RbKCa2Sb2 (P4mm) by GGA-PBEsol -> average high-frequency dielectric constant 6.227, orientationally averaged refractive index in the long-wavelength limit 2.495
CsCuCdS2 (Cmme) by GGA-PBEsol -> average high-frequency dielectric constant 5.193, orientationally averaged refractive index in the long-wavelength limit 2.279
Y2B2O4SeS (Cm) by r2SCAN+D3(BJ) -> average high-frequency dielectric constant 3.781, orientationally averaged refractive index in the long-wavelength limit 1.944
LaBiO2S (I4mm) by r2SCAN meta-GGA (remark: doubtful: two programs disagree under PBEsol) -> average high-frequency dielectric constant 6.832, orientationally averaged refractive index in the long-wavelength limit 2.614, birefringence n∥ − n⊥ relative to the optic axis -0.120
LiNbO3-type ZnGeO3 (R3c), +3.6% shear strain between [1-100] and [11-20] by N12 -> average high-frequency dielectric constant 4.437, orientationally averaged refractive index in the long-wavelength limit 2.107
lutetium(III) fluoride (LuF3) (Pm-3m), started as R-3c by GGA-PBEsol -> average high-frequency dielectric constant 2.036, orientationally averaged refractive index in the long-wavelength limit 1.427, birefringence n∥ − n⊥ relative to the optic axis 0.000; vs measured: LuF3 (Pnma): electronic permittivity = 2.367 (along b, 295 K, polarized infrared reflectance), refractive index = 1.525 (at 589 nm, only one index listed)
TaNb3Co4Si4 (P-43m) by r2SCAN meta-GGA -> average high-frequency dielectric constant 19.71, orientationally averaged refractive index in the long-wavelength limit 4.440, birefringence n∥ − n⊥ relative to the optic axis 0.000
Cs2NaLiTe2 (P-4m2) by GGA-PBEsol -> average high-frequency dielectric constant 4.599, orientationally averaged refractive index in the long-wavelength limit 2.145, birefringence n∥ − n⊥ relative to the optic axis -0.064
FrNa2AsSe4 (I-42m) by GGA-PBEsol (remark: doubtful) -> average high-frequency dielectric constant 4.775, orientationally averaged refractive index in the long-wavelength limit 2.185
La2SSeH2 (P-3m1) by r2SCAN meta-GGA -> average high-frequency dielectric constant 6.963, orientationally averaged refractive index in the long-wavelength limit 2.639, birefringence n∥ − n⊥ relative to the optic axis -0.052
Sr2Lu2AgAuS6 (Amm2) by r2SCAN meta-GGA -> average high-frequency dielectric constant 6.138, orientationally averaged refractive index in the long-wavelength limit 2.477
BeMgGeTe4 (I-4) by GGA-PBEsol (remark: doubtful) -> average high-frequency dielectric constant 10.56, orientationally averaged refractive index in the long-wavelength limit 3.250